With r2SCAN, with independent particles, we obtain for SnTaS2 (R-3m) a film's extinction coefficient k at 248 nm of 1.36 and a film's refractive index n at 248 nm of 2.33. Calculations on Zr5Mn4Pd (P4/mmm) with DFT (r2SCAN) yield an energy of formation of -0.14 eV per atom. With r2SCAN+rVV10 with HSE06 band edges, we obtain for Ni on Cu's site in BiCuO2 (P21/m) (in the growth that favours it most) a formation energy with Fermi level in mid gap of 1.12 eV. Calculations on Zr5Al3C7 (P3m1) with DFT-PBEsol yield a resistivity at 300 K of a square wire 8 nm wide of 45.1 μΩ cm. When unstrained CuGeO3 (Pmma) is measured, the volume is 11.98 Å³/atom (diffraction). Calculations on orthorhombic copper germanate (-0.5% strain applied along the [010] axis) with CHGNet 0.3.0+D3(BJ) (machine-learned potential) (remark: not the ground state) yield a volume of 11.8 Å³ per atom. Calculations on WMo11 (Immm) with DFT (r2SCAN) yield an absorption of a small sphere in water (400 to 700 nm) of 8.9 μm²/μm³ and an absorption of a small sphere in water (700 to 1350 nm) of 4.7 μm²/μm³. With DFT (r2SCAN), we obtain for CrGeO3(OH) (P21) a density of 5.32 g/cm³ and a cohesive energy of 4.85 eV/atom. With DFT (r2SCAN), we obtain for CaNiGeN (P4/nmm) an electrons per atom (filled shells, N 2p) of 4.5 and a band centre from the Fermi level (filled shells, N 2p) of -2.90 eV. With hybrid DFT (HSE06), we obtain for Y3Zn2In3 (P-62m) (remark: doubtful: it relaxed to a cell whose proportions differ from the given one's by over 8%) a density of states within about 0.2 eV of the Fermi level of 0.478 states/eV per atom. With DFT-PBEsol, we obtain for KMgRhCl6 (P312) (on the lattice of RbMgRhCl6) a lowest optical phonon at the zone centre (negative if imaginary) of 62.25 cm⁻¹, a mean electronic relative permittivity of 3.120, a long-wavelength refractive index (mean over directions) of 1.766 and a birefringence (extraordinary less ordinary index) of -0.231. Calculations on calcium-site manganese in cuspidine (Ca4Si2O7F2) (Wyckoff position 4e at (0.03, 0.08, 0.32)) with r2SCAN with HSE06 band edges yield a transition level above valence band (+2/+1) of 1.11 eV, a transition level below conduction band (+2/+1) of 5.34 eV, a transition level above valence band (+1/0) of 2.42 eV and a transition level below conduction band (+1/0) of 4.03 eV. With hybrid DFT (HSE06), we obtain for tellurium-site nitrogen in CsAg5Te3 (P4_2/mnm) (on the 8i (0.18, 0.61, 0) site) a transition level above valence band (0/-1) of 0.33 eV and a transition level below conduction band (0/-1) of 0.19 eV. With r2SCAN+rVV10, we obtain for CsZnInI4 (P2_1/m) a mean Bader basin volume (Cs) of 41.2 Å³, a mean Bader basin volume (Zn) of 14.6 Å³, a mean Bader basin volume (In) of 32.0 Å³ and a mean Bader basin volume (I) of 49.7 Å³. Calculations on EuHf(SO4)3 (R3c) with DFT (r2SCAN) yield a nearest neighbours (S–O) of 1.44 Å, a nearest neighbours (Hf–O) of 2.06 Å and a nearest neighbours (Eu–O) of 2.44 Å. With r2SCAN+rVV10, we obtain for Li2USnTe4 (P2/m) a net moment of 0.00 μB per atom. With DFT (r2SCAN), we obtain for CaBO2(OH) (P2_1/c) a field gradient Vzz (Ca) of -1.94 ×10²¹ V/m², a field gradient's asymmetry (Ca) of 0.51, a quadrupole coupling size (Ca) of 1.91 MHz, a highest NQR line (Ca) of 0.399 MHz, a field gradient Vzz (H) of 2.33 ×10²¹ V/m² and a field gradient's asymmetry (H) of 0.14.